First-principles data

orthorhombic LiSi<sub>2</sub>N<sub>3</sub> (Cmc2<sub>1</sub>) / r²SCAN / bulk modulus: 169 GPa
Rb2Mg2BiSb (P4mm) / r2SCAN+rVV10 / conduction-band effective mass parallel to the ab plane: 0.13 m_0 / electron effective mass m<sub>e</sub>* along the c direction: 0.15 m_0
SrCaAl2Si2N6 (P1) / r²SCAN / energy separation between the two highest valence bands: 0.66 eV
cubic FeCuK<sub>2</sub>Cl<sub>6</sub> (Fm-3m) / r2SCAN + SOC / Cu orbital moment for magnetization along the c axis: 0.009 μB / Cu orbital moment for magnetization along the a axis: 0.003 μB
rhombohedral In<sub>2</sub>Pt<sub>3</sub>Te<sub>2</sub> (R-3m) / r2SCAN+rVV10 (remark: doubtful: it includes the strain energy of another functional's geometry) / E<sub>f</sub>: -0.33 eV/atom
dhcp aluminum (P6<sub>3</sub>/mmc) / PBEsol / average volume per atom: 16.3 Å3/atom; vs experiment: Al (Fm-3m): volume 16.60 Å³/atom (diffraction)
monoclinic GdSO<sub>4</sub>Cl (P2<sub>1</sub>/c), 300 K / r²SCAN / 90% quantile of the κ<sub>L</sub>-weighted phonon frequency distribution for a 100 nm grain size: 200 cm⁻¹
Cs2SnSb2S6 (P-3) / r2SCAN+rVV10 / occupation n_5p per Cs atom: 6.0 / band center ε_5p − E<sub>VBM</sub> of occupied Cs states: -7.89 eV / occupation n_5s per Sn atom: 1.2 / band center ε_5s − E<sub>VBM</sub> of occupied Sn states: -7.78 eV / occupation n_5p per Sn atom: 2.0 / occupation n_5s per Sb atom: 1.7
S (Cmcm), at 2 GPa / SCAN+rVV10 / average volume per atom: 21.7 Å3/atom; vs experiment: S (Fddd) at ambient pressure: volume 26.15 Å³/atom (293 K, diffraction)
rhombohedral Te<sub>2</sub>O<sub>3</sub>F<sub>3</sub> (R-3) / r2SCAN + SOC / magnitude of the valence-band spin splitting: 0.00 meV / spin-splitting parameter α of the valence band: 0.00 eV Å / energy separation of the spin-split conduction bands: 0.00 meV / k-linear conduction-band spin-splitting coefficient: 0.00 eV Å
tetragonal AlPd<sub>7</sub>P<sub>2</sub>Te<sub>2</sub> (I4/mmm) / r²SCAN / shortest Pd–P bond length: 2.31 Å / shortest Pd–Te bond length: 2.73 Å / shortest Pd–Al bond length: 2.76 Å
GeSe0.5S1.5 (Fdd2), random alloy / r2SCAN+rVV10 / E<sub>f</sub>: -0.36 eV/atom